First-principles data

- D024 Pt₃Ti in No. 194, (101̄0)-plane biaxial strain: +1%: PBEsol volume 15.0 Å³ per atom; vs measured: unstrained Pt3Ti (P-3m1): volume 14.61 Å³/atom (diffraction)
- Pb₂CaTeO₆ in No. 148: r2SCAN+rVV10 volume 14.2 Å³ per atom
- defect chalcopyrite HgGa2S4 in I-4: r²SCAN volume 22.9 Å³ per atom; vs measured: volume 22.21 Å³/atom (diffraction)
- ZnNiY₂ in No. 123: r²SCAN volume 20.8 Å³ per atom